Au1 Cu2 Zn1 (space group P4/nmm, No. 129); DFT (r2SCAN); energy of formation -0.1 eV per atom
Mg$_{2}$Si (magnesium silicide) (space group P$\bar{6}$2m, No. 189); DFT (r2SCAN); net moment 0.0 μB per atom
Al2 Ru1 Ti1 (space group F$\bar{4}$3m, No. 216); DFT (LDA); mean electron mass 0.41 electron masses
Li5 Zn4 (space group P$\bar{3}$m1, No. 164); DFT (r2SCAN); volume 15 Å³ per atom
Ti2OF4 (space group Immm); DFT (r2SCAN); volume 12 Å³ per atom
Ca4 Ge2 Mg1 N6 (space group Fddd, No. 70); DFT (r2SCAN); volume 14 Å³ per atom
ordered GaSb$_{0.5}$P$_{0.5}$ (space group I$\bar{4}$2d, No. 122); hybrid DFT (HSE06); computed least direct gap 1.58 eV; density 5.01 g/cm³; energy above competing phases 39 meV/atom
Al1 Fe3 Li4 O8 (space group R$\bar{3}$m, No. 166); r2SCAN+U; density 4.10 g/cm³
Tl2TiCl6 (space group Fm-3m); r2SCAN+rVV10; net moment 0.0 μB per atom
B2 YAg; DFT (PBEsol); density of states within about 0.2 eV of the Fermi level 0.652 states/eV per atom; mean Fermi velocity 5.460 10⁵ m/s; shear modulus (Hill average) 29.25 GPa; Young's modulus (Hill average) 77.74 GPa; elastic constant C11 101.8 GPa; elastic constant C12 62.48 GPa [measured: C11 = 102.4 GPa (300 K, experiment quoted from Morris et al. 2004), C12 = 54 GPa (300 K, experiment quoted from Morris et al. 2004)]
Br4 K1 Sb1 (space group C2/c, No. 15); r2SCAN+rVV10 with independent particles and HSE06's gap; electronic permittivity by independent particles 4.36; Abbe number 11.4; spread of the onset of absorption between polarisations 0.16 eV; absorption coefficient at 589 nm 0.00 per μm
AlB2-type titanium diboride; WC; volume 8 Å³ per atom [measured: volume = 8.55 Å³/atom (diffraction)]
Lu1 Ni2 Sn1 (space group Fm$\bar{3}$m, No. 225), keeping the LuPd$_{2}$Sn lattice; AM05; computed band gap 0.0 eV
ordered PbZr$_{0.5}$Ti$_{0.5}$O$_{3}$ (space group P4mm, No. 99), -3% biaxial strain in (001), no Poisson relaxation; DFT (PBEsol); computed band gap 1.6 eV
As1 Cl1 Mg2 (space group P3m1, No. 156), S$_{\mathrm{As}}$, -1.2% biaxial strain in the (0001) plane (indexed on the ordered cell), 1 in 9; DFT (PBEsol) (remark: doubtful); substitution energy -0.5 eV
F6 K2 Pt1 Zn1 (space group Fm$\bar{3}$m, No. 225); DFT (r2SCAN); density 5.05 g/cm³; energy above competing phases 204 meV/atom; cohesive energy 3.70 eV/atom